DFT results

| crystal | space group | system | experimental value | theory | remark | result |
|---|---|---|---|---|---|---|
| NbS2F2 | P-1, #2 | (0 0 1) slab, top layer S, then SF2, from the bulk band edges | - | HSE06 | - | surface electron affinity 3.5 eV |
| Au6ZrSc2 | C2/m, #12 | - | - | r2SCAN | - | quadrupole coupling size (Zr) 10.4 MHz; highest NQR line (Zr) 2.78 MHz |
| Cu(100) (Fm-3m)/CaSO4(010) (Cmcm) interface | - | - | - | r²SCAN+rVV10 with HSE06 band edges | this method failed a lab check: a barrier's change between two metals on one substrate | electron barrier 3.62 eV; hole barrier 4.60 eV |
| CsCl(110) (Pm-3m)/Cs2O(0001) (R-3m) interface | - | - | - | r²SCAN+rVV10 with HSE06 band edges | - | valence offset (film less substrate) -4.47 eV; conduction offset (film less substrate) -0.144 eV |
| RuTeSe | Fdd2, #43 | - | - | r2SCAN | - | mean electron effective mass 1.10 electron masses |
| Sc3P2Se | I4/mmm | - | - | r2SCAN | - | resistivity times mean free path along worst axis 20.9 ×10⁻¹⁶ Ω m² |
| OsSr3LiO6 | R-3c, #167 | - | - | r2SCAN | - | field gradient Vzz (Li) -0.071 ×10²¹ V/m²; field gradient's asymmetry (Li) 0.00; quadrupole coupling size (Li) 0.068 MHz; highest NQR line (Li) 0.034 MHz; field gradient Vzz (Sr) -4.36 ×10²¹ V/m²; field gradient's asymmetry (Sr) 0.94 |
| VHf2Se4Te2 | P3m1, #156 | - | - | optPBE-vdW | - | density of states within about 0.2 eV of the Fermi level 0.267 states/eV per atom; spin polarisation near the Fermi level 9.48 %; largest spin moment on one atom 1.002 μB |
| Ga2Sc5Sb2 | Cmce, #64 | - | - | r2SCAN | - | magnetisation 0.054 T; spin polarisation at Fermi level 53 % |
| Al2Ga4N4SbP | Cm, #8 | under biaxial strain of +1.5% in the (100) plane | - | r²SCAN+SOC | - | computed band gap 0.0 eV |
| In2Mg2Se3Te2 | P-3m1, #164 | - | - | rev-vdW-DF2 | - | formation energy -0.7 eV per atom |
| Li5NiF8 | Cmmm | - | - | r²SCAN+U | - | energy above hull 26 meV/atom; density 3.04 g/cm³ |
| cubic spinel germanium nitride | - | - | - | HSE06 | - | computed band gap 3.5 eV |
| In4Se3 (tetraindium triselenide) | Pnnm, #58 | (1 0 0) slab, top layer In, then In and InSe, from the bulk band edges | - | r²SCAN+rVV10 | - | surface ionization energy 4.3 eV |
| B20 iron germanide | P213, #198 | - | volume 12.89 Å³/atom (diffraction) | r2SCAN | - | volume 13 Å³ per atom |
| Ir2MgSc | Fm-3m, #225 | 193Ir Mössbauer resonance | - | r2SCAN | - | isomer shift against Ir metal (Ir) 0.45 mm/s; quadrupole splitting (Ir) 0.00 mm/s |
| In2Al2NP3 | Pmm2 | - | - | r2SCAN | - | lattice constant a 3.887 Å; lattice constant b 7.671 Å; lattice constant c 5.355 Å |
| Pt3NiO8 | P-3m1, #164 | under biaxial strain of +1.5% in the (0001) plane | - | TASK | - | computed smallest direct gap 0.942 eV |
| Bi2Ni3S2 | C2/m, #12 | (0 0 1) slab, top layer NiS2, then Bi | - | r2SCAN | - | surface energy 0.2 J/m² |
| MoMnF6 | P-1, #2 | - | - | r²SCAN+U | - | shear modulus 18.5 GPa; Young's modulus 41.0 GPa; Poisson ratio 0.10; density 3.87 g/cm³; hydrostatic bulk modulus 12.9 GPa; universal anisotropy index 5.4 |
| Ti3ZnO | Cmcm | - | - | r2SCAN | - | field gradient Vzz (Zn) 6.78 ×10²¹ V/m²; field gradient's asymmetry (Zn) 0.48; quadrupole coupling size (Zn) 20.0 MHz; highest NQR line (Zn) 5.76 MHz; field gradient Vzz (O) -1.01 ×10²¹ V/m²; field gradient's asymmetry (O) 0.37 |
| NaSn3SbTe5 | R3m | - | - | r²SCAN+rVV10 | - | mean Bader basin volume (Na) 10.3 Å³; mean Bader basin volume (Sn) 26.1 Å³; mean Bader basin volume (Sb) 25.8 Å³; mean Bader basin volume (Te) 40.7 Å³ |
| Sc7FeCl12 | R-3, #148 | - | - | r2SCAN | - | energy above hull 0.0 meV/atom; cohesive energy 4.45 eV/atom; density 2.82 g/cm³ |
| ZnTaTi2 | P4/mmm, #123 | - | - | r2SCAN | - | resistivity times mean free path along worst axis 51.3 ×10⁻¹⁶ Ω m² |